Calculated properties

Compound; Symmetry; System; Functional; Remark; Result; observed
Sm3Au3Bi4; I-43d; Ba on Au's site, in the growth that favours it most; r2SCAN+rVV10 with HSE06 band edges; -; "defect formation energy at the valence band maximum (q = +1) 5.07 eV; defect formation energy at the valence band maximum (q = 0) 5.83 eV; defect formation energy at the valence band maximum (q = -1) 6.37 eV; defect formation energy at the valence band maximum (q = -2) 7.45 eV; defect formation energy at the valence band maximum (q = -3) 8.77 eV"; -
monoclinic HfTaTi2O8; C2/m; -; GGA-PBEsol; -; atomic volume 11.3 Å^3/atom; -
trigonal Cd2Hg2SSe3; P3m1; -; GGA-PBEsol; -; atomic volume 27.8 Å^3/atom; -
NaCl-type ScSb; -; -; r2SCAN+rVV10; -; "one-dimensional rms displacement of Sc atoms at 0 K 0.048 Å; one-dimensional rms displacement of Sb atoms at 0 K 0.037 Å"; -
cubic MgCu2 (111) on top of hexagonal CaAgAs (10-10); -; -; r2SCAN+rVV10; -; shortest interfacial contact distance 2.35 Å; -
monoclinic Cs2Cu3VF12; C2/m; -; HSE06 hybrid DFT; -; computed bandgap energy 3.29 eV; -
ScCo2P2; I4/mmm; -; r2SCAN meta-GGA; -; "density 5.90 g/cc; decomposition energy (negative if stable) 10 meV atom⁻¹; cohesive energy of the solid 5.02 eV per atom; DOS(EF) 0.33 per eV per atom"; -
monoclinic Mg2Ta2VO8; C2/c; -; r2SCAN+U shifted to the HSE06 gap; -; "nb(589 nm) 2.15; refractive index n at 42° from [100] (λ = 589 nm) 2.15; index of refraction at 589 nm for light polarized 41° from the c-axis 2.17"; -
K3H2F; P-3m1; -; r2SCAN meta-GGA; -; computed bandgap energy 3.99 eV; -
monoclinic Ni3SnSb5; P2/m; 121Sb Mössbauer effect; r2SCAN meta-GGA; -; mean IS (vs. InSb) -0.76 mm/s; -
tetragonal MgMn2F6; P42/mnm; -; r2SCAN+U; -; computed bandgap energy 4.06 eV; -
BaSrTa2O7; Immm; (001) surface, ending in Ba over 2 O; r2SCAN meta-GGA; -; specific surface energy 0.68 J/m2; -
cubic ZrCoNiIn; F-43m; -; r2SCAN meta-GGA; -; magnetic moment per atom 0.50 μB per atom; -
hexagonal ordered Sr0.5Ca0.5As; P-62m; -; r2SCAN+rVV10; -; "in-plane electron effective mass m*ab 9.0 m0; effective electron mass in the c direction 0.095 m0"; -
hexagonal NbPdGa; P63/mmc; -; r2SCAN meta-GGA; -; "ε2^inter(0.5 eV) 63; ε2^inter(0.75 eV) 33; ε2^inter(1 eV) 27; ε2^inter(1.25 eV) 32; ε2^inter(1.5 eV) 25; ε2^inter(2 eV) 25"; -
monoclinic Sc2Ni2Be; C2/c; -; r2SCAN meta-GGA; -; "Sc-site Vzz 2.60 ×10²¹ V/m²; ηQ(Sc) 0.59; absolute value of the nuclear quadrupole coupling constant of scandium 13.8 MHz; highest nuclear quadrupole resonance frequency of scandium 2.86 MHz; Ni-site Vzz 5.19 ×10²¹ V/m²; ηQ(Ni) 0.81"; -
orthorhombic CaY2S4; Pnma; Cl substituting for S (ClS), 4c site (0.03, 0.25, 0.88), most favorable growth conditions for this defect; r2SCAN with HSE06 band edges; further charges may be stable; "defect formation energy at the valence band maximum (q = +1) -1.99 eV; defect formation energy at the valence band maximum (q = 0) 0.44 eV"; -
LaCu2Ga; P63/mmc; -; r2SCAN meta-GGA; -; "volume magnetization μ0M 0.033 T; spin polarization P at the Fermi energy 31 %"; -
monoclinic AgAsO2; C2; -; r2SCAN meta-GGA; -; "bulk-to-shear modulus ratio 2.85; vl 3.64 km/s; shear sound velocity 1.78 km/s; average speed of sound 2.00 km/s; TD 233 K; κph,min 0.61 W/m-K"; -
monoclinic Ga2In2Se3Te3; P2/m; -; r2SCAN+D3(BJ); -; "DOS within ~0.2 eV of EF 0.242 states/eV per atom; VRH shear modulus G 18.47 GPa; VRH Young's modulus 46.39 GPa; Poisson's ratio νH in the Hill approximation 0.256"; -
tetragonal Sr2Pt6BC; P4mm; 1:1 superlattice; PET-OMAD-S (machine-learned potential); -; bulk modulus 164 GPa; -
wolframite InTaO4; P2/c; Cl on O's site, site 4g at 0.24 0.12 0.6, in the growth that favours it most; r2SCAN with HSE06 band edges; -; "defect formation energy at the valence band maximum (q = +1) -1.37 eV; defect formation energy at the valence band maximum (q = 0) 3.15 eV; defect formation energy at the valence band maximum (q = -1) 8.13 eV"; -
orthorhombic YNiSn; Pnma; -; r2SCAN meta-GGA; -; mean imaginary dielectric constant ε₂ due to interband transitions at wavelengths of 800 to 2500 nm 19; -
tetragonal Ag2CdGeS4; I-42m; +2% [100] uniaxial strain, lateral dimensions fixed; GGA-PBEsol; -; computed lowest direct band-gap energy E_dir 0.345 eV; unstrained Ag2CdGeS4 (Pna21): band gap = 2.32 eV (UV/vis/NIR diffuse reflectance)
Ba2AgAu4Zn3; P-4m2; -; r2SCAN meta-GGA; -; "Re(ε) at 633 nm -7.8; Im(ε) at 633 nm 17"; -
monoclinic Ge5Pb3C6; Cm; -; r2SCAN meta-GGA; -; formation energy from the elements 0.68 eV per atom; -
C14H14CdCl2N2O; P-1; -; r2SCAN+rVV10 shifted to the HSE06 gap; -; "photon energy at which the direct absorption coefficient reaches 10 μm⁻¹ 2.93 eV; α_dir(589 nm) 0.00 per μm; photovoltaic efficiency limit of a 0.5 μm film from direct optical transitions 6.7 %"; -
cubic LaYIrPd; F-43m; -; r2SCAN meta-GGA; -; "optical absorption per unit volume of a small spherical particle in water between 400 and 700 nm 18 μm²/μm³; optical absorption per unit volume of a small spherical particle in water between 700 and 1350 nm 5.8 μm²/μm³"; -
tetragonal Ti2Co5NiAl4; I4/mmm; +1% uniaxial deformation along [001]; HSE06 hybrid DFT; -; computed bandgap energy 0.00 eV; -
monoclinic BaBiO3; C2/m; P = 3 GPa; HISS; -; atomic volume 15.8 Å^3/atom; BaBiO3 (C2/m) at ambient pressure: volume = 16.51 Å³/atom (diffraction)
rhombohedral NbMo2Ni; R-3m; -; r2SCAN-L; doubtful: it includes the strain energy of another functional's geometry; formation energy from the elements 0.30 eV per atom; -
CmHCl2; R3m; -; r2SCAN+rVV10; -; "averaged Cm onsite IFC 187 N/m; average on-site IFC (H) 73 N/m; average on-site IFC (Cl) 74 N/m"; -